Calculated properties

formula & symmetry & case & theory & result & experiment \\
\hline
Nb5V2Mo4 & C2/m & - & r²SCAN & energy above the hull (EAH) 70 meV/atom; cohesive energy 5.87 eV/atom; DOS at E_F 0.85 per eV per atom; bare electronic specific heat coefficient γ 22.1 mJ/(mol K²); density ρ 8.85 g/cm³ & - \\
Gd2Ir2O7 & Fd-3m & - & r²SCAN & energy above the hull (EAH) 0.0 meV/atom; cohesive energy 6.07 eV/atom; DOS at E_F 0.26 per eV per atom; bare electronic specific heat coefficient γ 6.7 mJ/(mol K²); density ρ 10.01 g/cm³; DFT+SOC formation energy -2.261 eV/atom & - \\
defect chalcopyrite manganese selenogallate (MnGa2Se4) & - & - & r²SCAN & mean atomic volume V_at (T = 300 K) 25.40 Å³ per atom; crystal density (300 K) 4.77 g/cm³; B_static 39 GPa; inverse compressibility at 0 K 38 GPa; inverse compressibility at 300 K 38 GPa; isobaric heat capacity at 300 K 165.9 J/(mol K) & volume = 24.76 Å³/atom (diffraction), bulk modulus = 44 GPa (low-pressure tetragonal phase, high-pressure X-ray diffraction) \\
CoSc2TiO6 & R3 & - & r2SCAN+U & C_v(50 K) 16 J/(mol K); C_v(100 K) 64 J/(mol K); C_v(200 K) 147 J/(mol K); C_v(298 K) 190 J/(mol K); C_v(600 K) 232 J/(mol K); C_v(1000 K) 243 J/(mol K) & - \\
LaTi2AlC & P4/mmm & - & PBEsol+DMFT & electronic specific heat coefficient 18.105 mJ/(mol K²) & - \\
VAl10 & Fd-3m & - & r²SCAN & energy above the hull (EAH) 25 meV/atom; cohesive energy 3.79 eV/atom; DOS at E_F 0.40 per eV per atom; bare electronic specific heat coefficient γ 10.4 mJ/(mol K²); density ρ 2.89 g/cm³ & Sommerfeld coefficient = 19 mJ/(mol K²) (linear term fitted together with an Einstein term, below 5 K, low-temperature heat capacity), density = 2.79 g/cm³ (pycnometric) \\
Ho6MnTe2 & P-62m & - & r2SCAN+rVV10 & vibrational entropy S_vib at T = 50 K 67.5 J/(mol K); vibrational entropy S_vib at T = 100 K 176.4 J/(mol K); vibrational entropy S_vib at T = 200 K 316.8 J/(mol K); vibrational entropy S_vib at T = 298 K 403.2 J/(mol K); vibrational entropy S_vib at T = 600 K 558.0 J/(mol K); vibrational entropy S_vib at T = 1000 K 672.3 J/(mol K) & - \\
CaPbTe2 & R-3m & - & GGA-PBEsol & lowest zone-center optical phonon frequency (negative if imaginary) 60.24 cm⁻¹; ε_∞ (isotropic average) 11.04; mean coefficient of linear thermal expansion at T = 300 K 15.90 ppm/K; Grüneisen parameter at 300 K 1.625; C_p(300 K) 100.00 J/(mol K); absolute entropy at 298.15 K 189.84 J/(mol K) & - \\
TiTaPt6 & P4/mmm & - & r²SCAN & energy above the hull (EAH) 82 meV/atom; cohesive energy 6.60 eV/atom; DOS at E_F 0.75 per eV per atom; bare electronic specific heat coefficient γ 14.16 mJ/(mol K²); density ρ 18.88 g/cm³; DFT+SOC formation energy -0.745 eV/atom & - \\
Nb6WMo5 & Immm & - & r²SCAN & energy above the hull (EAH) 7 meV/atom; cohesive energy 6.34 eV/atom; DOS at E_F 0.56 per eV per atom; bare electronic specific heat coefficient γ 15.8 mJ/(mol K²); density ρ 10.12 g/cm³; DFT+SOC formation energy -0.112 eV/atom & - \\
RbTl2MnS4 & I-42m & - & r2SCAN+rVV10 & energy above the hull (EAH) 96 meV/atom; cohesive energy 3.34 eV/atom; DOS at E_F 0.18 per eV per atom; bare electronic specific heat coefficient γ 3.44 mJ/(mol K²); density ρ 5.49 g/cm³; DFT+SOC formation energy -0.652 eV/atom & - \\
V2WSi6 & C222 & [001] axis strained uniaxially by -2% & PBEsol+DMFT & electronic specific heat coefficient 10.359 mJ/(mol K²) & - \\
Ca2Pt6As & C2/m & - & r²SCAN & energy above the hull (EAH) 48 meV/atom; cohesive energy 5.34 eV/atom; DOS at E_F 0.47 per eV per atom; bare electronic specific heat coefficient γ 9.90 mJ/(mol K²); density ρ 13.55 g/cm³; DFT+SOC formation energy -0.731 eV/atom & - \\
Ti6Co5Pd & Immm & - & r²SCAN & energy above the hull (EAH) 37 meV/atom; cohesive energy 5.05 eV/atom; DOS at E_F 0.79 per eV per atom; bare electronic specific heat coefficient γ 22.2 mJ/(mol K²); density ρ 6.90 g/cm³ & - \\
La5IrIn & P4/mmm & - & r²SCAN & energy above the hull (EAH) 65 meV/atom; cohesive energy 4.64 eV/atom; DOS at E_F 1.10 per eV per atom; bare electronic specific heat coefficient γ 18.20 mJ/(mol K²); density ρ 7.61 g/cm³; DFT+SOC formation energy -0.465 eV/atom & - \\
Mg(BF4)2 (magnesium fluoroborate) & C2/m & - & a learned potential, harmonic, at constant volume, without any electrons' part, on a structure that the potential relaxed and DFT didn't & harmonic heat capacity at 298 K by a learned potential 185 J/(mol K) & - \\
Mg4ZnGa2 & Cmcm & - & r²SCAN & energy above the hull (EAH) 98 meV/atom; cohesive energy 2.06 eV/atom; DOS at E_F 0.31 per eV per atom; bare electronic specific heat coefficient γ 5.11 mJ/(mol K²); density ρ 3.66 g/cm³ & - \\
Ba4SrCa3 & Pmn21 & - & r²SCAN & energy above the hull (EAH) 0.0 meV/atom; cohesive energy 2.04 eV/atom; DOS at E_F 0.40 per eV per atom; bare electronic specific heat coefficient γ 7.52 mJ/(mol K²); density ρ 2.82 g/cm³ & - \\
Ti4CrFe3 & P4/mmm & - & r²SCAN & energy above the hull (EAH) 34 meV/atom; cohesive energy 4.66 eV/atom; DOS at E_F 0.50 per eV per atom; bare electronic specific heat coefficient γ 9.44 mJ/(mol K²); density ρ 6.51 g/cm³ & - \\
Ba3Pd2Zn4 & C2/m & - & r²SCAN & energy above the hull (EAH) 33 meV/atom; cohesive energy 2.66 eV/atom; DOS at E_F 0.68 per eV per atom; bare electronic specific heat coefficient γ 14.40 mJ/(mol K²); density ρ 6.02 g/cm³ & - \\
IrNi5 & P-62m & - & PBEsol+DMFT & electronic specific heat coefficient 53.100 mJ/(mol K²) & - \\
YAgAuSi2 & I-4m2 & - & r²SCAN & energy above the hull (EAH) 31 meV/atom; cohesive energy 4.47 eV/atom; DOS at E_F 0.20 per eV per atom; bare electronic specific heat coefficient γ 2.30 mJ/(mol K²); density ρ 8.17 g/cm³; DFT+SOC formation energy -0.537 eV/atom & - \\
Rb2KYF6 & P21/c & - & r²SCAN & vibrational entropy S_vib at T = 50 K 57 J/(mol K); vibrational entropy S_vib at T = 100 K 141 J/(mol K); vibrational entropy S_vib at T = 200 K 269 J/(mol K); vibrational entropy S_vib at T = 298 K 357 J/(mol K); vibrational entropy S_vib at T = 600 K 524 J/(mol K); vibrational entropy S_vib at T = 1000 K 649 J/(mol K) & - \\
BaNiPF & P4/nmm & ε_biax = -0.8% in the (001) plane & PBEsol+DMFT & electronic specific heat coefficient 3.404 mJ/(mol K²) & - \\